Simulation summary

| crystal | symmetry | case | functional | remark | result | expt. |
|---|---|---|---|---|---|---|
| BaPtGe | P213 | (110) surface | r2SCAN+rVV10 | - | workfunction 2.32 eV | - |
| anti-CdI2-type Ti2O | P-3m1 | (10-10) surface, 12.9 Å film | LDA | - | DOS within ~0.2 eV of EF 1.017 states/eV per atom | - |
| Br8CaLi6 | Fm-3m, cubic | - | HSE06 | - | calculated VBM–CBM gap 5.99 eV | - |
| CFO3PbRb | P-6m2, hexagonal | wavelength: 1064 | crystal optics for second-harmonic generation (r2SCAN's bands, shifted to HSE06's gap) | - | Poynting-vector walk-off ρ (optimal PM direction, λ = 1064 nm) 4.1 °; optical birefringence at 1064 nm 0.129; shortest phase-matched second-harmonic wavelength 312 nm | - |
| TcCl4 | Cmmm | - | r2SCAN+rVV10 | - | volumetric mass density 3.36 g cm⁻³; cohesive energy (E_coh) 3.36 eV atom⁻¹ | TcCl4 (Pbca): density = 3.3 g/cm³ |
| Ni8Si5Th | I4/mcm, tetragonal | - | r2SCAN | - | volumetric mass density 8.10 g cm⁻³; cohesive energy (E_coh) 5.39 eV atom⁻¹; DOS(EF) 0.572 per eV per atom | - |
| Li2Mn2OS2 | I4/mmm, tetragonal | - | r2SCAN | - | net magnetic moment μ 0.00 μB per atom | - |
| HAsO2 | Pna21 | - | the Bethe-Salpeter equation (on r2SCAN's bands) | - | total oscillator strength per unit volume of the lowest-energy bright exciton 2.83 per nm³; ΔEST 818.7 meV; first bright exciton's oscillator strength in its most strongly absorbed polarisation 8.5 per nm³; Bethe-Salpeter binding energy Eb of the first singlet exciton 1.064 eV; splitting between the lowest singlet and the lowest bright exciton 0.000 meV; energy of the first non-dark singlet exciton relative to the lowest singlet 0.000 meV | - |
| Co2KP2 | I4/mmm, tetragonal | wavelength: 633, thickness: 10 | r2SCAN | - | C* 18; solar absorptance of a flat surface 57 %; luminous transmittance in daylight (10 nm film) 33 %; spectral width of the hyperbolic region 0.26 eV; ΔR between polarizations at 633 nm 14 points | - |
| 3C-CSi | - | under uniaxial strain of +2.4% in the [110] direction, other dimensions fixed | MS2 | doubtful: the result may have an error that comes from the set-up or the analysis | average electron effective mass 0.30 mₑ | unstrained CSi (zincblende, F-43m): electron mass = 0.31 m_e |
| Cs2S2 | Immm, orthorhombic | - | an independent-particle absorption spectrum (r2SCAN+rVV10, shifted to HSE06's gap) | - | optical birefringence at 589 nm 0.195; real refractive index (589 nm) 1.85; calculated offset of the absorption edge above Eg 0.44 eV | - |
| UB2O6 | C2 | - | r2SCAN+rVV10 | - | net magnetic moment μ 0.00 μB per atom | - |
| I3NaSn | R3c, rhombohedral | - | r2SCAN+rVV10 | - | volumetric mass density 4.44 g cm⁻³; energy above the convex hull of competing phases 29 meV/atom; cohesive energy (E_coh) 2.67 eV atom⁻¹ | - |
| NbRuSb | F-43m, cubic | lattice fixed to that of NbFeSb | PBEsol | - | wavenumber of the lowest-lying optical phonon at the Brillouin zone centre (negative if imaginary) 235.9 cm^-1 | - |
| ordered GaP0.4As0.6 | Cm, monoclinic | - | LDA | - | E_form -0.35 eV atom⁻¹ | - |
| AgDySe2 | P212121, orthorhombic | - | r2SCAN | - | volumetric mass density 7.18 g cm⁻³; energy above the convex hull of competing phases 10 meV/atom | density = 7.12 g/cm³ (orthorhombic, AgErSe2 type, X-ray) |
| GaS | R-3m, rhombohedral | - | vdW-DF-cx | - | E_form -0.67 eV atom⁻¹ | GaS (P63/mmc): formation enthalpy = -209.3 kJ/mol (298 K) |
| SrAlTcO6 | P312 | - | HSE06 | - | calculated direct gap Eg^dir 2.52 eV | - |
| HMoNaO5Zn | P212121, orthorhombic | - | r2SCAN+rVV10 | - | volume per atom 11.9 Å³ per atom | HMoNaO5Zn (Pnma): volume = 12.46 Å³/atom (diffraction) |
| wurtzite SZn | - | +0.75% isotropic strain within the (0001) plane | PET-OMAD-S (machine-learned potential) | - | mean κ_lat (T = 300 K) 38.26 W/(m·K); in-plane (⊥ c) lattice thermal conductivity at 300 K 38.46 W/(m·K); c-axis phonon thermal conductivity κph at T = 300 K 37.86 W/(m·K); average κL at 300 K (isotopically pure) 43.11 W/(m·K) | unstrained SZn (phase not stated): thermal conductivity = 27.2 W/(m K) (293 K); unstrained SZn (wurtzite, P63mc): thermal conductivity = 27 W/(m K) (in the basal plane); unstrained SZn (zincblende, F-43m): thermal conductivity = 26.5 W/(m K) (273 K) |
| ordered ZnS0.5Se0.5 | P3m1, trigonal | +0.8% isotropic strain within the (0001) plane | SevenNet-0 (machine-learned potential) | - | wavenumber of the lowest-lying optical phonon at the Brillouin zone centre (negative if imaginary) 67.85 cm^-1 | - |
| AlBN2 | P3m1 | -1.5% uniaxial strain along [1-100] | PBEsol | - | volume per atom 8.1 Å³ per atom | - |
| InBN | Pca21 | - | r2SCAN+rVV10 | - | volume per atom 17.1 Å³ per atom | - |
| AlC3Mn2V2 | P63/mmc, hexagonal | double counting: fixed, kelvin: 600 | PBEsol+DMFT at 600 K with a fixed double counting, paramagnetic | - | band gap of the paramagnetic state from DMFT 0.0 eV; DMFT mass enhancement 1.7; electronic specific heat coefficient γ per formula unit from dynamical mean-field theory 25.8 mJ/(mol K²); DMFT long-time local moment along one axis in the paramagnetic state, maximum over sites 0.6 μB; highest DMFT-calculated instantaneous local moment along the quantization axis 2.01 μB | - |